DFT results

## cubic BaSnO3 (Pm-3m)
DFT (PBEsol) results
lowest zone-center optical phonon frequency (negative if imaginary): 121.3 cm⁻¹
directionally averaged linear coefficient of thermal expansion (CTE) at 300 K: 10.23 10⁻⁶/K
Gruneisen gamma at 300 K: 1.874
Cp at 300 K: 106.35 J/(mol K)
entropy (298.15 K): 128.90 J/(mol K)
experiment: linear thermal expansion coefficient 9.3 10⁻⁶/K (polycrystal, 95% dense, 300 to 1773 K)

## Sr2CrPt3As4 (P-4m2)
DFT (r2SCAN) results
E above hull: 78 meV/atom
cohesive energy of the solid: 4.39 eV per atom
Fermi-level density of states: 0.28 per eV per atom
γ_band: 6.7 mJ/(mol K²)
theoretical density: 9.21 g/cm^3
ΔEf with SOC: -0.812 eV per atom

## tetragonal TaPd (P4/nmm)
PBEsol+DMFT results
electronic specific-heat coefficient γ: 2.322 mJ/(mol K²)

## SrNi(CN)4·5H2O (C2/m)
r2SCAN+rVV10 results
S_vib at 50 K: 50 J/(mol K)
S_vib at 100 K: 140 J/(mol K)
S_vib at 200 K: 308 J/(mol K)
S_vib at 298 K: 442 J/(mol K)
S_vib at 600 K: 730 J/(mol K)
S_vib at 1000 K: 978 J/(mol K)

## orthorhombic ordered HfAsTe0.5S0.5 (Imm2)
DFT (r2SCAN) results
E above hull: 99 meV/atom
cohesive energy of the solid: 4.98 eV per atom
Fermi-level density of states: 0.08 per eV per atom
γ_band: 0.57 mJ/(mol K²)
theoretical density: 8.85 g/cm^3
ΔEf with SOC: -1.029 eV per atom

## rhombohedral CuRu3O12 (R3c)
DFT (r2SCAN) results
S_vib at 50 K: 83 J/(mol K)
S_vib at 100 K: 176 J/(mol K)
S_vib at 200 K: 323 J/(mol K)
S_vib at 298 K: 434 J/(mol K)
S_vib at 600 K: 667 J/(mol K)
S_vib at 1000 K: 858 J/(mol K)

## orthorhombic BaY2Te4 (Pnma)
r2SCAN+rVV10 results
molar heat capacity at constant volume at 50 K: 91.7 J/(mol K)
molar heat capacity at constant volume at 100 K: 143.5 J/(mol K)
molar heat capacity at constant volume at 200 K: 165.9 J/(mol K)
molar heat capacity at constant volume at 298 K: 170.8 J/(mol K)
molar heat capacity at constant volume at 600 K: 173.6 J/(mol K)
molar heat capacity at constant volume at 1000 K: 174.3 J/(mol K)

## tetragonal ordered Hf0.5Zr0.5RuSb (P-4m2), -1.2% strain applied along the [110] axis
PBEsol+DMFT results
electronic specific-heat coefficient γ: 9.855 mJ/(mol K²)

## cubic YAg4In (F-43m)
DFT (r2SCAN) results
E above hull: 20 meV/atom
cohesive energy of the solid: 3.25 eV per atom
Fermi-level density of states: 0.06 per eV per atom
γ_band: 0.90 mJ/(mol K²)
theoretical density: 8.79 g/cm^3

## tetragonal Y5Cu2Au3Al15 (I4mm)
DFT (r2SCAN) results
E above hull: 1 meV/atom
cohesive energy of the solid: 4.29 eV per atom
Fermi-level density of states: 0.23 per eV per atom
γ_band: 13.8 mJ/(mol K²)
theoretical density: 5.51 g/cm^3
ΔEf with SOC: -0.596 eV per atom

## orthorhombic CaPd2Si (Pnma)
DFT (r2SCAN) results
E above hull: 0.0 meV/atom
cohesive energy of the solid: 4.58 eV per atom
Fermi-level density of states: 0.36 per eV per atom
γ_band: 3.40 mJ/(mol K²)
theoretical density: 6.61 g/cm^3

## amorphous Ge8P7Se54S31
r2SCAN+rVV10 results
remark: a learned potential made the glass
vibrational entropy at 300 K: 4.58 k_B per atom
vibrational zero-point energy: 34.1 meV/atom

## monoclinic Sr4InGe (C2/c)
DFT (r2SCAN) results
E above hull: 63 meV/atom
cohesive energy of the solid: 2.72 eV per atom
Fermi-level density of states: 0.31 per eV per atom
γ_band: 4.38 mJ/(mol K²)
theoretical density: 3.82 g/cm^3

## tetragonal Zr2CoPt3Si4 (P-4m2)
DFT (r2SCAN) results
E above hull: 26 meV/atom
cohesive energy of the solid: 6.13 eV per atom
Fermi-level density of states: 0.15 per eV per atom
γ_band: 3.5 mJ/(mol K²)
theoretical density: 10.05 g/cm^3
ΔEf with SOC: -0.946 eV per atom

## hexagonal LaPt2Sn (P63/mmc)
DFT (r2SCAN) results
E above hull: 55 meV/atom
cohesive energy of the solid: 5.65 eV per atom
Fermi-level density of states: 0.50 per eV per atom
γ_band: 4.68 mJ/(mol K²)
theoretical density: 12.13 g/cm^3
ΔEf with SOC: -0.973 eV per atom

## a-Ge-S-Si-Te (30 at.% S, 13 at.% Si and 13 at.% Te, balance Ge)
r2SCAN+rVV10 results
remark: a learned potential made the glass
vibrational entropy at 300 K: 4.01 k_B per atom
vibrational zero-point energy: 38.2 meV/atom